Simulation summary

Measurements on GaFeNd3Se7 (P63) find a volume of 24.27 Å³/atom (293 K, diffraction).
Q: What does DFT (r2SCAN) give for GaFeNd<sub>3</sub>Se<sub>7</sub> [P6<sub>3</sub>]?
A: The volume is 25 A^3/atom.

Q: What does PBEsol+DMFT give for Ti substituting for Sc (4-fold site) in Sc2I3 [C2/m] (25% Ti)?
A: The largest screened d-shell local moment in the paramagnetic phase is 1.076 μB and the largest instantaneous d-shell magnetic moment is 1.756 μB.

Task: estimate the DFT (r2SCAN) result for Al<sub>8</sub>Mn<sub>4</sub>Eu [I4/mmm].
Answer: magnetic moment per atom 0.4 μ_B/atom

Task: estimate the r2SCAN+U result for CoFe<sub>3</sub>P<sub>4</sub>O<sub>16</sub> [Pm].
Answer: spontaneous magnetization 0.043 T

Q: What does r2SCAN+rVV10 give for the (10-11) facet of HgK<sub>4</sub>As<sub>2</sub> [R-3m] (K termination above K and As, from the bulk band edges)?
A: The surface ionization energy is 2.4 eV.

Task: estimate the DFT (r2SCAN) result for InZn<sub>2</sub>Zr [P4/mmm].
Answer: In 5p orbital occupancy per atom 2.8 and band center ε_5p − E<sub>F</sub> of occupied In states -3.06 eV

Q: What does DFT (r2SCAN) give for Ag3AuSe2 [I4132]?
A: The Ag RMS displacement per axis at 298 K is 0.156 Å, the Au RMS displacement per axis at 298 K is 0.147 Å and the Se RMS displacement per axis at 298 K is 0.139 Å.

Q: What does GW (G0W0 from r2SCAN) give for Zn<sub>3</sub>O<sub>9</sub>S<sub>2</sub> [P2<sub>1</sub>/m]?
A: The theoretical direct band gap is 6.84 eV, the quasiparticle weight at the valence band maximum is 0.80, the QP weight at the CBM is 0.86, the theoretical band gap with SOC is 6.84 eV and the theoretical min. direct gap (incl. SOC) is 6.84 eV.

Task: estimate the DFT (r2SCAN) result for Ru<sub>2</sub>La<sub>3</sub>Ge<sub>3</sub> [C2/m].
Answer: DOS near E<sub>F</sub> (about ±0.2 eV) 0.473 states/eV per atom

Task: estimate the r2SCAN with HSE06 band edges result for a fluorine-for-oxygen substitution in β-MoMgO<sub>4</sub> (crystallographic position 8j, x/a = 0.14, y/b = 0.36, z/c = 0.61) (remark: further charges may be stable).
Answer: emission FWHM at 300 K for hole capture in charge state 0 0.70 eV

Task: estimate the PBEsol+DMFT at 600 K with a fixed double counting, paramagnetic result for TiGeSi [Cmcm].
Answer: paramagnetic DMFT band gap 0.0 eV, correlation-induced mass enhancement calculated with DMFT 1.13, DMFT electronic specific heat coefficient per formula unit 2.0 mJ/(mol K²), max. local √⟨m_z²⟩ (DMFT) 1.64 μB and maximum persistent local magnetic moment along one axis in the paramagnetic state (DMFT) 0.06 μB

Q: What does DFT (r2SCAN) give for Ti<sub>2</sub>Zr<sub>3</sub>Mg [P4/mmm]?
A: The unscreened intraband plasma energy is 3.65 eV, the minimum unscreened plasma energy over polarizations is 2.74 eV, the lowest-energy plasmon is 16.07 eV, the Q<sub>LSP</sub> (−ε′/ε″) at 633 nm is 0.20, the solar absorptance of an opaque sample is 37 % and the daylight transmittance of a 10 nm film is 19 %.

Q: What does hybrid DFT (HSE06) give for Al<sub>5</sub>In<sub>2</sub>P<sub>5</sub>Sb<sub>2</sub> [R3m] (uniaxial [11-20] strain of -1.5%)?
A: The cell parameter a is 4.091 Å, the c lattice constant is 70.61 Å, the ρ<sub>calc</sub> is 3.751 g/cm^3, the average nearest-neighbor distance ⟨d<sub>NN</sub>⟩ is 2.455 Å, the minimum distance from P to its nearest neighbors is 2.353 Å and the longest center-to-vertex distance in the P coordination polyhedron is 2.562 Å.

Q: What does DFT (r2SCAN) give for PtLi<sub>2</sub>H<sub>6</sub> [Fm-3m]?
A: The bulk modulus B<sub>0</sub> is 33 GPa.

Q: What does HSE06 with r2SCAN's spin-orbit shift give for SnSe2 on MoSe2?
A: The theoretical E<sub>g</sub>(MoSe<sub>2</sub>) is 1.795 eV and the theoretical E<sub>g</sub>(SnSe<sub>2</sub>) is 1.452 eV.

Task: estimate the r2SCAN+rVV10 result for C<sub>4</sub>H<sub>3</sub>Cl<sub>2</sub>NS [P2<sub>1</sub>/c].
Answer: EFG V<sub>zz</sub> (N) -8.19 ×10²¹ V/m², EFG asymmetry parameter η at the N site 0.02, unsigned quadrupole coupling constant (QCC) of N 4.05 MHz, highest pure quadrupole resonance frequency of nitrogen 3.05 MHz, EFG V<sub>zz</sub> (S) 16.2 ×10²¹ V/m² and EFG asymmetry parameter η at the S site 0.58

Task: estimate the r2SCAN and r2SCAN+rVV10 result for Sc<sub>2</sub>Te<sub>3</sub> [C2/m].
Answer: electronic dielectric constant 11.7, ε<sub>ion</sub> 12.9, refractive index n 3.42, double refraction 0.144, below-bandgap Fresnel reflectance 0.299 and α<sub>el</sub> 27.6 Å³ per formula unit

Q: What does r2SCAN+U give for NaHf2VF11 [C2/m]?
A: The abs(m<sub>spin</sub>) on V (SOC) is 2.28 μB.

Q: What does DFT (r2SCAN) give for CrPd2Au6 [C2/m]?
A: The abs(m<sub>spin</sub>) on Cr (SOC) is 3.68 μB.

Q: What does r2SCAN+rVV10 give for Ca<sub>2</sub>Sb [P4/nmm]?
A: The number of electrons outside the atoms per formula unit is 0.27.

Q: What does DFT (r2SCAN) give for CaNi3Al2 [P6/mmm]?
A: The L* (CIELAB colour) is 81, the CIELAB a* is 3, the CIELAB b* (+ yellow, − blue) is 19 and the chroma in the CIE L*a*b* colour space is 19.

Q: What does G0W0 from r2SCAN give for RaBe(AsO4)F [Cc]?
A: The theoretical E<sub>g</sub>^G₀W₀ is 7.79 eV.

Q: What does r2SCAN+rVV10 give for VO<sub>5</sub>P [C2/m]?
A: The conduction-band effective mass along b is 4.2 m_0, the electron effective mass along c is 4.6 m_0 and the electron effective mass m* parallel to the reciprocal axis a* is 37 m_0.

Task: estimate the DFT (r2SCAN) result for BeMgSi<sub>2</sub>As<sub>4</sub> [I-4].
Answer: avg. Bader vol. (Mg) 6.7 Å³, avg. Bader vol. (Be) 2.9 Å³, avg. Bader vol. (Si) 13.8 Å³ and avg. Bader vol. (As) 33.0 Å³

Q: What does r2SCAN+U give for TiCu<sub>3</sub>Cs<sub>2</sub>F<sub>12</sub> [P2<sub>1</sub>/c]?
A: The Cs 5p orbital occupancy per atom is 6.0, the centre of gravity of the occupied Cs 5p states with respect to the top of the valence band is -5.45 eV, the Cu 3d orbital occupancy per atom is 9.1, the centre of gravity of the occupied Cu 3d states with respect to the top of the valence band is -2.41 eV, the Ti 3d orbital occupancy per atom is 1.7 and the centre of gravity of the occupied Ti 3d states with respect to the top of the valence band is -4.10 eV.

Q: What does r2SCAN with HSE06 band edges give for a missing nitrogen atom in WMg<sub>3</sub>N<sub>4</sub> [Pmn2<sub>1</sub>] (2a site, fractional coordinates 0, 0.14, 0.6, growth limit where the defect forms most readily) (remark: further charges may be stable)?
A: The formation energy at the VBM for charge state -3 is 16.47 eV.

Task: estimate the r2SCAN+rVV10 result for Sr2Pd2Bi [Immm].
Answer: reflectance trough wavelength 390 nm and dip reflectance 36 %

Q: What does r2SCAN+U give for CrGaCsF<sub>6</sub> [Imma]?
A: The E above hull is 12 meV per atom and the ρ<sub>calc</sub> is 4.30 g/cm^3.

Q: What does r2SCAN with HSE06 band edges give for a boron-for-zirconium substitution in ordered Hf<sub>0.5</sub>Zr<sub>0.5</sub>O<sub>2</sub> [P2<sub>1</sub>] (growth conditions giving the lowest defect formation energy)?
A: The formation energy at the VBM for charge state +3 is 0.49 eV and the formation energy at the VBM for charge state +1 is 2.68 eV.

Q: What does DFT-PBEsol give for Cu<sub>3</sub>V [Pm-3m]?
A: The volume is 12 A^3/atom.

Task: estimate the DFT-PBEsol result for CuPd<sub>6</sub>Fe<sub>2</sub> [Fmmm].
Answer: theoretical band gap 0.0 eV

Task: estimate the r2SCAN+rVV10 result for amorphous Ti42Te58 oxide (remark: a learned potential made the glass; this method failed its lab check; its conductivities tend to be low).
Answer: 600 K thermal conductivity by the Allen-Feldman (AF) method 0.772 W/mK